PET-OMAD-S (machine-learned potential) predicts that GeSnSSe (No. 160) has a formation energy per atom of -0.35 eV atom⁻¹. Measurements on Ga2O3 (C2/m) find a volume of 10.44 Å³/atom (273 K, diffraction). r2SCAN+rVV10 gives beta-Ga2O3 a volume per atom of 10.4 A^3/atom. r2SCAN gives La2RuRhGe2 (No. 115) a formation energy per atom of -0.86 eV atom⁻¹. r2SCAN gives Ag2ZnF4 (No. 139) a net magnetization of 0.00 μB per atom. HSEsol gives AgGaSiS4 (No. 23) a calculated smallest direct band-gap energy E_g,dir of 3.48 eV, a mass density of 3.48 g/cm^3 and a decomposition energy (negative if stable) of 69 meV per atom. PBEsol predicts that InAlPAs (No. 156) (+2.4% biaxial strain in the (0001) plane, other dimensions held) has an E_strained − E_unstrained of 13.72 meV per atom and a mean biaxial stress (tension positive) of 3.635 GPa. r2SCAN+U predicts that Cs2LiMnO4 (Pmn21) has a formation energy per atom of -1.84 eV atom⁻¹. PBE+D3(BJ) gives a 2D sheet of CdBiO2Cl (No. 11) (1 layer) a surface electron affinity χ of 3.72 eV. PBE+U predicts that CsVS2O6 (No. 9) has a net magnetization of 0.20 μB per atom. r2SCAN+rVV10 predicts that NbO2F (No. 9) has a lowest optic-mode frequency ω_opt,min of 74 cm^-1, a maximum zone-center phonon frequency with LO-TO splitting of 973 cm^-1 and a total width of the hyperbolic bands of 800 cm^-1. r2SCAN predicts that RbSn (P42/n) has a mass density of 3.82 g/cm^3 and an energy of cohesion of 2.36 eV atom⁻¹. r2SCAN predicts that NaBiCr2O8 (No. 119) has a highest piezoelectric coupling k² for thickness-longitudinal vibration of 0.8 %, a highest longitudinal piezoelectric charge constant of 9.0 pC/N, a maximum longitudinal piezoelectric stress coefficient of 0.59 C/m2, a largest transverse piezoelectric stress coefficient e31,f of a film clamped in plane of 0.73 C/m2, a maximum piezoelectric voltage constant g_33 of 27.8 mV m/N and a (e31,f²/ε)_max of 1.8 GPa. Measurements on unstrained MgO (Fm-3m) find a band gap of 7.83 eV. PBEsol gives rock-salt MgO (+2% biaxial strain in the (111) plane) a calculated direct gap E_g,dir of 4.204 eV. LAK predicts that Zn2STe (No. 115) (-1.5% biaxial strain in the (001) plane) has an E_strained − E_unstrained of 3.512 meV per atom and a mean biaxial stress (tension positive) of -1.054 GPa. DD-r2SCANH with spin-orbit coupling gives TlZnP3O9 (No. 188) a calculated VBM–CBM gap of 6.76 eV. PBEsol gives Cs2YAcO4 (No. 156) a net magnetization of 0.00 μB per atom. r2SCAN gives SrLaAl6 (No. 38) a volume per atom of 23.2 A^3/atom. r2SCAN gives LiC (No. 71) a longest C–neighbour distance in the first coordination sphere of 1.252 Å. SevenNet-l3i5 (machine-learned potential) predicts that Fe4SnGe7 (No. 38) has a lowest optical-branch frequency at the BZ center (negative for an imaginary mode) of -66.71 cm^-1. LDA (VWN) gives berndtite (SnS2) (No. 164) (-1% biaxial strain in the (0001) plane) an electron band mass of 0.36 m0. spin-polarised G0W0@r2SCAN (with PBE+U's spin-orbit coupling added) gives KNaNi2O4 (No. 12) (start: r²SCAN) a G0W0 quasiparticle band gap including spin-orbit coupling (r2SCAN starting point) of 1.17 eV, a conduction band edge spin splitting (r2SCAN+G0W0 with SOC) of 0.00 eV and an E(lowest empty d) − E_CBM (G₀W₀/r²SCAN + SOC) of 0.00 eV. r2SCAN+rVV10 gives In3Al2GaN3As3 (Cm) a calculated VBM–CBM gap of 0.00 eV. Measurements on unstrained Ti (hexagonal) find a resistivity of 42 μΩ cm (ideal (bulk) value). PBEsol predicts that omega-phase Ti (-1.5% biaxial strain in the (0001) plane) has a ρ(300 K) of 41.2 uOhm cm. As measured, CaSiF6 (phase not stated) has a density of 2.662 g/cm³ (290.7 K). r2SCAN gives CaSiF6 (No. 146) a mass density of 2.96 g/cm^3, a decomposition energy (negative if stable) of 66 meV per atom and an energy of cohesion of 5.21 eV atom⁻¹. LDA gives a 2D sheet of AlCl3 (No. 12) (2 layers) a cleavage energy E_cl of 0.21 J/m². r2SCAN, for the best-conducting or the mean polarisation predicts that YbNiH3 (No. 221) (wavelength: 633, thickness: 10) has an energy of the lowest-lying plasmon mode for the most conducting or the mean polarization of 1.66 eV. r2SCAN+U gives Ba2Fe2O5 (No. 166) a formation energy per atom of -2.28 eV atom⁻¹. PBEsol predicts that Cd4S3Se (No. 156) has a mass density of 5.059 g/cm^3, a nearest-neighbor distance averaged over all atoms of 2.538 Å, a lattice parameter along the a axis of 4.170 Å, a length of lattice vector c of 13.62 Å and an average Cd-site bond length (4 nearest neighbors) of 2.554 Å. r2SCAN+rVV10 predicts that KTbS2 (R-3m) has a mass density of 4.25 g/cm^3 and a decomposition energy (negative if stable) of -201 meV per atom. r2SCAN gives NaCa4(BO3)3 (No. 5) a formation energy per atom of -2.99 eV atom⁻¹. r2SCAN predicts that CaAuIn2 (No. 63) has a r2SCAN resistivity of a square wire of width 8 nm at 300 K of 33.0 uOhm cm. r2SCAN gives CsTl2F3 (No. 144) a mass density of 6.75 g/cm^3, a decomposition energy (negative if stable) of 22 meV per atom and an energy of cohesion of 3.44 eV atom⁻¹.